Calculated properties

According to r²SCAN, SiV3Zr2 [P63/mmc, no. 194] has a ΘCW of -284 K.
At the r2SCAN shifted to the HSE06 gap level, HoLaPdSe3 [P21/m, no. 11] shows a long-wavelength refractive index of 3.12, a high-frequency dielectric constant of 9.71, a RI at 589 nm of 3.50, a Δn (long-wavelength limit) of 0.136, a birefringence at 589 nm of 0.498 and a direct absorption edge (α = 1 μm⁻¹) of 1.18 eV.
At the PBE+D3 level, Ni3Sn-type InSc3 shows a m_spin(Sc) of 0.34 Bohr magnetons. In experiments on InSc3 (P63/mmc), the ordered moment is 0.051 μB (for Sc, magnetisation).
At the HSE06 level, AsBe2PYb [P3m1, no. 156] shows a calculated band gap of 0.62 eV.
According to r²SCAN, the ordered NbGe0.5Si0.5Sb(101) surface [P-4m2, no. 115] (outermost layer half a plane of Sb, subsurface Ge and, on the other side, outermost layer half a plane of Sb, subsurface Sb and Si) has a γ_avg of 1.60 J/m2 and a mean surface stress (fxx + fyy)/2 (tension positive) of 1.9 N/m.
According to r2SCAN-L, substitutional platinum on the nickel site in Al5IrNiRu3 [P4mm, no. 99] (1-in-4 replacement) has an average DOS within approximately ±0.4 eV of the Fermi level of 0.484 states/eV per atom.
According to r2SCAN with HSE06 band edges, substitutional nitrogen on the oxygen site in barium titanate [C2221, no. 20] (Wyck. 8c, x/a = 0.25, y/b = 0.08, z/c = 0.08) (remark: further charges may be stable) has a no. of unpaired electrons for defect charge +3 of 2, a no. of unpaired electrons for defect charge +2 of 1 and a no. of unpaired electrons for defect charge -1 of 0.00.
According to r²SCAN, B14MgV [Imma, no. 74] has a cell volume per atom of 7.7 Å³/atom.
According to GGA-PBEsol, potassium aurate [C2/m, no. 12] has a lowest optical phonon frequency at Γ (imaginary shown as negative) of 91.78 cm-1, an average electronic part of the relative permittivity of 4.205, a photon energy at which the absorption coefficient reaches 10 μm⁻¹ of 3.447 eV, a reflectance at 589 nm of 17.25 %, a RI at 589 nm of 2.420 and a k at 589 nm of 0.026.
At the r²SCAN level, Co8Ga3GeMn4 [R-3m, no. 166] shows a manganese 3d density of states at the Fermi energy per eV per manganese atom of 0.56, a cobalt 3d density of states at the Fermi energy per eV per cobalt atom of 0.64, a gallium 4s density of states at the Fermi energy per eV per gallium atom of 0.017, a gallium 4p density of states at the Fermi energy per eV per gallium atom of 0.15, a germanium 4s density of states at the Fermi energy per eV per germanium atom of 0.016 and a germanium 4p density of states at the Fermi energy per eV per germanium atom of 0.15.
According to r²SCAN, amorphous Al54Y31Si15 oxide (remark: a learned potential made the glass) has a total dielectric constant (electronic + ionic) of 10.559.
At the r²SCAN level, ZrPt [Pm-3m] shows a zirconium 4d density of states at the Fermi energy per eV per zirconium atom of 1.18 and a platinum 5d density of states at the Fermi energy per eV per platinum atom of 0.39.
At the r2SCAN shifted to the HSE06 gap level, Ca3GeS4 [Pmm2, no. 25] shows a refractive index at 589 nm for light polarized along a of 3.15, a real part of the refractive index for E ∥ b at 589 nm of 2.66 and a refractive index along the c axis at 589 nm of 2.64.
At the M11 level, ordered Cd0.625Mg0.375S0.875Te0.125 [Cm, no. 8] shows a calculated lowest direct bandgap of 6.952 eV and an optical transition energy (median) of 11.83 eV.
At the r2SCAN+rVV10 level, Ag3Cd3GaTe6 [R3, no. 146] shows a formation energy of -0.28 eV atom⁻¹.
According to r²SCAN, O14P3Sr5 [P63/m, no. 176] (300 K) has a cubic force at classical thermal amplitudes (% of harmonic) of 14, a four-phonon scattering as a percentage of all scattering of heat-carrying phonons of 16 and a coherence contribution to lattice thermal conductivity in percent of 32.
At the r2SCAN+rVV10 level, C13H9F2NO [P-1, no. 2] shows a zz component of the O electric-field-gradient tensor in its principal axis system of -15.1 ×10²¹ V/m², an asymmetry parameter η of the O EFG tensor of 0.28, a magnitude of the O quadrupole coupling constant of 9.37 MHz, a highest zero-field quadrupole resonance frequency of the O nuclei of 2.77 MHz, a zz component of the N electric-field-gradient tensor in its principal axis system of -7.47 ×10²¹ V/m² and an asymmetry parameter η of the N EFG tensor of 0.24.
At the r²SCAN level, Ca2Cl2F5Rb3 [I4/mmm, no. 139] shows a magnitude of the Cl quadrupole coupling constant of 3.36 MHz and a highest zero-field quadrupole resonance frequency of the Cl nuclei of 1.68 MHz.
According to r²SCAN, Al2IrPd2 [Cmmm, no. 65] (remark: elastically unstable) has an elastic stiffness C44 of -63.8 GPa, an elastic stiffness C55 of 87.4 GPa and an elastic stiffness C66 of 73.7 GPa.
At the r²SCAN level, GaMg2RhSr [P4/mmm, no. 123] shows a Js of 0.034 T and a spin polarization ratio at the Fermi level of 41 %.
At the r²SCAN level, InN2Sc2 [Pmmn, no. 59] (spin-restricted) shows a cell volume per atom of 14.5 Å³/atom.
According to r2SCAN+U, K2Co(H2P2O7)2·2H2O [P-1] has an elastic stiffness C45 of 0.2 GPa, an elastic stiffness C46 of 0.2 GPa and an elastic stiffness C56 of 1.7 GPa.
According to r2SCAN+rVV10, the (110) surface of K3BAs2 [C2/c] (ending in As over K) has an outward relaxation of surface As atoms relative to the slab center of -0.22 Å.
At the r²SCAN level, CoFe3Ta2 [R-3m, no. 166] (two-up, one-down spin sequence) (remark: doubtful) shows a relative energy ΔE (FM start = 0) of 217.6 meV per Fe atom.
At the r²SCAN level, Hf on Si's site next to P on Si's site in beta-Si3N4 [P63/m] (remark: some electrons of Hf_Si–P_Si(-5) may be the host's own; Hf_Si–P_Si(-5) may not be converged) shows an ε(5−/3−) − Ev of 4.64 eV.
At the r²SCAN level, Ba2Pd4InSb3 [P-4m2] shows a formation energy of -0.85 eV atom⁻¹.
At the r²SCAN level, La5Ga4Al [P4/mmm] shows a plasma frequency of 3.52 eV, an rms Fermi velocity ⟨v_F²⟩^(1/2) of 5.79 ×10⁵ m/s, a λ × ρ0 of 27.2 ×10⁻¹⁶ Ω m², a smallest intraband plasma frequency of 3.28 eV, a largest intraband plasma frequency of 3.64 eV and a product of bulk resistivity and mean free path (ρ0λ) along the optimal axis of 26.0 ×10⁻¹⁶ Ω m².
At the r2SCAN+rVV10 level, C9H14O5 [P21] shows a carbon 2p occupation number per atom of 2.6, a centroid of the occupied C 2p PDOS (E_VBM = 0) of -4.64 eV, a hydrogen 1s occupation number per atom of 0.7, a centroid of the occupied H 1s PDOS (E_VBM = 0) of -4.70 eV, an oxygen 2p occupation number per atom of 4.5 and a centroid of the occupied O 2p PDOS (E_VBM = 0) of -3.53 eV.
According to r2SCAN+rVV10, Bi2Se2Te [Immm, no. 71] has a K/μ of 1.72, a speed of sound (longitudinal) of 2.70 km s⁻¹, a speed of sound (transverse waves) of 1.54 km s⁻¹, a mean sound velocity vm of 1.71 km s⁻¹, a θ_Debye of 158 K and a κph,min of 0.31 W/(m K).
According to r2SCAN+rVV10, P-3m1 BaMg2P2(0001) on I-42m Cu2HgGeS4(110) has a work of separation W_sep of 0.87 J/m2, a closest atomic contact across the interface of 2.13 Å and an interface dipole (ID) of -1.40 eV.
According to HSE06, Na2LiNpS4 [P2/m] has a calculated minimum direct band gap of 1.79 eV.
According to r²SCAN, CuF6LiSr [P312, no. 149] has a first-neighbor distance r(Cu–F) of 1.89 Å, a first-neighbor distance r(Li–F) of 2.00 Å and a first-neighbor distance r(Sr–F) of 2.43 Å.